First-principles data

With DFT (r2SCAN), we obtain for orthorhombic indium antimonate (Cmmm) (temp. 600 K) a median speed of heat-carrying phonons along the lowest-κ direction of 2.6 km/s and a median phonon scattering time for heat-carrying modes in the direction of poorest heat conduction of 5.2 ps.

Calculations on trigonal Ga2Mg2S4Se (P-3m1) with r2SCAN+rVV10 yield a thermal-conductivity-weighted median phonon mean free path at room temperature from r2SCAN BTE calculations of 43.0 nm and a 4ph scattering rate Γ_4ph normalised by the total rate for heat-carrying modes at room temperature (BTE with r2SCAN force constants) of 6.4 %.

With r2SCAN+rVV10, we obtain for rhombohedral Cl6KOs (R-3) an effective mass of electrons of 8.50 m₀.

Calculations on orthorhombic PdPtRhSc (Pmmm) with r2SCAN+SOC yield an average volume per atom of 15.4 Å3/atom.

With r2SCAN with HSE06 band edges, we obtain for a S-site vacancy in monoclinic Al2Cu2S3Se (C2) (Wyckoff position 4c at (0.25, 0.27, 0.74)) (remark: further charges may be stable) an emission bandwidth at room temperature for hole capture by a center of charge -1 of 0.30 eV.

Calculations on an As self-interstitial in cubic trisodium trithioarsenite (P2_13) with r2SCAN with HSE06 band edges yield a zero-phonon line for electron capture in charge state +1 of 1.83 eV and a structural relaxation energy after a defect of charge +1 captures an electron of 1.40 eV.

Calculations on monoclinic As6Sc2Sr3Zr (C2/m) with hybrid DFT (HSE06) yield a calculated band-gap energy of 0.00 eV.

Calculations on rhombohedral NaO6PaSrZr (R3) with DFT (r2SCAN) yield a crystal density of 5.73 g/cm3, a ΔE vs. competing phases of 69 meV atom⁻¹ and an E_coh of 6.61 eV per atom.

Calculations on orthorhombic CuNpTe3Tl (Cmcm) with r2SCAN+rVV10 yield a conduction-band effective mass along a of 2.0 m₀, a b-axis electron effective mass of 3.0 m₀ and an electron effective mass m_e* along the c direction of 5.5 m₀.

Calculations on MgRh3Sn2 (Cmmm) with DFT (r2SCAN) yield a shear modulus μ of 66.4 GPa, a Young's modulus (Y) of 175 GPa, a Poisson's ratio ν of 0.32, a crystal density of 9.83 g/cm3, an incompressibility K of 163 GPa and a universal anisotropy index A^U of 0.51.

With r2SCAN with HSE06 band edges, we obtain for a Nd self-interstitial in monoclinic CuNdS2 (P2_1/c) (remark: further charges may be stable) an emission bandwidth at room temperature for hole capture by a center of charge +2 of 0.24 eV.

With hybrid DFT (HSE06), we obtain for MgMn2O8 (P-3m1) a calculated monolayer energy gap of 3.08 eV.

Calculations on BaGd2NiO5 (Immm) with r2SCAN+U yield a C44 of 54.9 GPa, a C55 of 93.5 GPa and a C66 of 43.2 GPa.

Calculations on orthorhombic silicon diarsenide with r2SCAN+rVV10 yield an average volume per atom of 23.3 Å3/atom. Experimentally, SiAs2 (Pa-3) has a volume of 18.21 Å³/atom (diffraction).

Calculations on tetragonal Ca2Ir4LiSi3 (P-4m2) with DFT-PBEsol yield an average volume per atom of 16.3 Å3/atom.

Calculations on orthorhombic Ba4HfO8Zr (Cmmm) with MGGAC (remark: doubtful) yield an effective mass of electrons of 0.55 m₀.

With r2SCAN with HSE06 band edges, we obtain for H at an interstitial site in monoclinic Ba2BiO6Ta (C2/m) (growth conditions giving the lowest defect formation energy) (remark: The perfect crystal gains by a distortion that a defect or a carrier set off in another calculation, so it is probably unstable at 0 K, and these numbers are for the undistorted form) a defect formation energy at the valence band maximum (q = -1) of 4.14 eV.

With DFT (r2SCAN), we obtain for monoclinic Ag2Ba2Ca3 (C2/m) an EFG tensor eigenvalue V_zz for Ba of -5.07 ×10²¹ V/m², an EFG asymmetry (Ba) of 0.80, an unsigned quadrupole coupling constant (QCC) of Ba of 28.9 MHz, a highest NQR transition frequency for Ba of 16.0 MHz, an EFG tensor eigenvalue V_zz for Ag of -3.49 ×10²¹ V/m² and an EFG asymmetry (Ag) of 0.59.

With r2SCAN+U, we obtain for LiPuCl5 (C2/c) a spin splitting between the valence band edges of 0.35 eV and a width of the fully spin-polarized energy window above the CBM of 1.09 eV.

Calculations on the trigonal HgS3TeZn3(11-20) surface (P3m1) (film thickness 8.0 Å) with hybrid DFT (HSE06) yield a surface energy σ of 0.18 J/m².

With DFT (r2SCAN), we obtain for tetragonal Cu4Ga3PdSr2 (P-4m2) an average volume per atom of 18.6 Å3/atom.

With r2SCAN+D3(BJ), we obtain for O (C2/c) (remark: doubtful: it relaxed to a cell whose proportions differ from the given one's by over 8%) an average volume per atom of 13.6 Å3/atom.

Calculations on monoclinic AsMgS3 (C2/m) (temp. 300 K) with r2SCAN+rVV10 yield a size of cubic forces relative to harmonic forces in per cent for classical thermal motion of 17, a four-phonon scattering as a percentage of all scattering of heat-carrying phonons of 5 and a coherence contribution to lattice thermal conductivity in percent of 3.

Calculations on Mg4Pt3H4 (I4/mmm) (spin-orbit: if heavy) with Eliashberg theory (on r2SCAN's linear response, with PBEsol's spin-orbit correction) yield a r2SCAN superconducting transition temperature from isotropic Eliashberg theory including any spin-orbit correction of 0.2 K, an anisotropic Migdal–Eliashberg critical temperature T_c (r²SCAN, SOC-corrected where applicable) of 0.4 K, an electron-phonon interaction constant λ of 0.38, a logarithmic average phonon frequency ω_log of 19.7 meV, a Sommerfeld constant from r2SCAN with any spin-orbit coupling correction included of 7.92 mJ/(mol K²) and a clean-limit London penetration depth (r2SCAN, with any spin-orbit correction) of 47 nm.

Calculations on the hexagonal Cu6La2Sr(10-10) surface (P6/mmm) (film thickness 6.4 Å) with DFT (r2SCAN) yield a surface energy σ of 1.21 J/m².

With DFT (r2SCAN), we obtain for monoclinic AuLa6Ru2 (C2/m) a g(E_F) of 0.90 per eV per atom.

Calculations on C2/c Ta2O5(110) on I4/mmm Ba4Sb2O(001) with r2SCAN+rVV10 with HSE06 band edges yield a band offset VBM(Ta2O5) − VBM(Ba4Sb2O) of -4.13 eV and a band offset CBM(Ta2O5) − CBM(Ba4Sb2O) of -0.40 eV.

With r2SCAN+rVV10, we obtain for Tl2HI2 (C2/m) a formation enthalpy of -0.51 eV per atom.

With DFT (r2SCAN), we obtain for monoclinic Au2CuSn4 (C2/m) ((010)-plane biaxial strain: +4.5%) (remark: doubtful) a distance from copper to the closest atom in its first coordination shell of 2.728 Å.

Calculations on rhombohedral Al2C (R-3m) with r2SCAN+D4 yield a crystal density of 3.00 g/cm3 and a N(E_F) of 0.243 per eV per atom.

With r2SCAN+rVV10, we obtain for Rh(111) on a Ti-terminated 312 MAX-type Ti3SiC2(0001) substrate (remark: this method failed its lab check) a reversible work per unit area to separate the interface into two free surfaces of 6.04 J/m², a min(W_sep, 2γ_metal) of 5.34 J/m² and an angle of contact of 0 °.

Calculations on rhombohedral Ca3Sr5Te8 (R-3m) with r2SCAN+rVV10 yield an energy above the convex hull of 9 meV atom⁻¹, an E_coh of 4.26 eV per atom, a crystal density of 4.67 g/cm3 and a formation enthalpy with spin-orbit coupling of -1.980 eV per atom.